First-principles data

Q: What does DFT-r2SCAN give for Ti4SiN2S in No. 187?
A: The Drude plasma frequency is 4.42 eV, the root mean square (RMS) electron velocity on the Fermi surface is 4.02 ×10⁵ m/s, the product of electrical resistivity ρ and carrier mean free path λ is 11.6 ×10⁻¹⁶ Ω m², the minimum unscreened plasma frequency is 2.56 eV, the largest principal value of ωp is 5.11 eV and the ρλ product along the best axis is 8.78 ×10⁻¹⁶ Ω m².

Q: What does DFT-HSE06 give for the ordered Mg0.25Cd0.75O(110) surface in No. 215 (MgCdO2-terminated, with O beneath, from the bulk band edges)?
A: The surface IP is 6.6 eV.

Q: What does DFT-r2SCAN give for BaNiN in No. 62?
A: The average volume per atom is 20 Å3/atom.
Experimentally, BaNiN (Pnma) has a volume of 19.89 Å³/atom (diffraction).

Q: What does DFT-r2SCAN give for Pd9In2Sn in P4/mmm?
A: The unscreened Drude plasma frequency ħω_p is 4.37 eV, the lowest bare plasma energy over all polarisations is 4.05 eV, the −ε1/ε2 at 633 nm is 0.43, the opaque-surface solar absorptance α_sol is 37 %, the visible light transmittance of a 10 nm film is 19 % and the width of the energy range where the principal components of Re ε differ in sign is 0.00 eV.

Task: estimate the Boltzmann equation in r²SCAN result for Cs2CuNbTe4 in C2.
Answer: ratio of coherence conductivity κc to total lattice thermal conductivity κL at 300 K (BTE with the r2SCAN functional) 15.30 %, ratio of maximum to minimum directional lattice thermal conductivity at 300 K from the Boltzmann transport equation with the r2SCAN functional 4.26, lattice thermal conductivity along the least conductive direction at 300 K (BTE, r2SCAN) 0.21 W/(m K), average relative linewidth ⟨Γ/ω⟩ at 300 K from the r2SCAN phonon Boltzmann equation 5.68 % and mean phonon thermal conductivity at 300 K calculated with the r2SCAN functional 0.48 W/(m K)

Task: estimate the DFT-r2SCAN result for CuPdPtSe4 in Imma.
Answer: calculated fundamental gap including spin–orbit effects 0.00 eV

Q: What does DFT-PBEsol give for Co2TiSi2 in No. 139 (keeping the Co2HfSi2 lattice)?
A: The ρab (phonon-limited, 300 K) is 30.18 uOhm cm, the phonon resistivity ρph parallel to c at T = 300 K is 12.79 uOhm cm, the λe-ph is 0.284 and the electronic mean free path at T = 300 K is 5.903 nm.

Task: estimate the r²SCAN+rVV10 result for a ZrC(100) (Fm-3m)/BaMg2Sb2(10-11) (P-3m1) stack.
Answer: shortest nearest-neighbour distance across the interface 2.15 Å and interface dipole potential step ΔV 1.08 eV